Calculated properties

Within DFT (r2SCAN), wurtz-kesterite Li₂ZnGeSe₄ is found to have a bulk elastic modulus of 37 GPa.

Within HSE06+D3, a sheet of LaHBr2 (P63/mmc) (2 layers) is found to have a cleavage energy Ecl of 0.17 J m-2.

Within DFT (r2SCAN), Al₆C₃N₂ (R-3m) (at 300 K) is found to have a 50% thermal conductivity accumulation frequency of 161 cm⁻¹ and a 90% thermal conductivity accumulation frequency of 357 cm⁻¹.

Within r2SCAN+rVV10, P-3m1 HfTe2(0001) on I-42d CdGeAs2(110) is found to have a minimum interfacial distance of 3.56 angstrom and an interface dipole of -0.01 eV.

Hf4C2AsS (P-6m2) was studied in DFT-PBEsol (remark: without LO-TO splitting), where its highest Γ-point phonon frequency equals 585 cm⁻¹.

Within DFT (r2SCAN), sillenite Bi₁₂O₁₆(PO₄) is found to have a ρ of 8.89 g/cc, an energy above the convex hull of competing phases of 19 meV per atom, a cohesive energy of the solid of 4.07 eV per atom and a density of states at the Fermi level of 0.17 per eV per atom.

In experiments on RhIn (Pm-3m), the volume is 16.32 Å³/atom (diffraction). Within PET-OMat-S (machine-learned potential), RhIn (C2/m) is found to have a mean atomic volume of 17.4 A^3/atom.

Within r2SCAN with HSE06 band edges, S on O's site in La3ONS2 (C2/m) is found to have a charge-state transition level (+1/0) referenced to the VBM of 0.56 eV and a charge-state transition level (+1/0) under the CBM of 2.37 eV.